{"formula": "barium calcium iron oxide Ba3CaFe2O9", "sg": "P-3m1", "xc": "BLYP", "largest spin moment on one atom [μB]": 2.181}
{"formula": "WRu intermetallic", "sg": "Pm-3m", "case": "using the TiRu cell parameters", "xc": "v2-sregTM", "remark": "doubtful", "largest spin moment on one atom [μB]": 0.551}
{"formula": "calcium manganese chromium selenide CaMnCr4Se8", "sg": "F-43m", "case": "uniaxial strain ∥ [111]: -1%", "xc": "PBEsol", "largest spin moment on one atom [μB]": 4.189, "energy relative to the unstrained cell [meV/atom]": 0.364, "uniaxial stress, positive in tension [GPa]": -0.519}
{"formula": "rubidium lithium iridium fluoride RbLiIrF6", "sg": "P312", "xc": "PBEsol+SOC", "largest spin moment on one atom [μB]": 0.288, "largest orbital moment on one atom, in size [μB]": 0.435}
{"formula": "MnS6F2", "sg": "C2/m", "xc": "OFR2", "largest spin moment on one atom [μB]": 4.503}
{"formula": "Sr3Fe2O4Br2", "sg": "I4/mmm", "xc": "HSE06", "largest spin moment on one atom [μB]": 3.734}
{"formula": "tavorite LiNiSO4F", "xc": "r2SCAN+rVV10", "largest spin moment on one atom [μB]": 1.727}
{"formula": "palladium nickel fluoride PdNiF6", "sg": "R-3", "xc": "MN15-L", "largest spin moment on one atom [μB]": 1.836}
{"formula": "sodium nickel iron fluoride Na2NiFeF7", "sg": "Imma", "measured": "ordered moment = 4.93 μB (for Fe, 4.2 K, neutron powder diffraction)", "xc": "r2SCAN", "remark": "not the ground state", "largest spin moment on one atom [μB]": 4.276}
{"formula": "chromium cadmium gallium fluoride CrCdGaF6", "sg": "P312", "xc": "r2SCAN", "largest spin moment on one atom [μB]": 2.560}
{"formula": "potassium nickel rhodium chloride KNiRhCl6", "sg": "P312", "xc": "r2SCAN", "largest spin moment on one atom [μB]": 1.566}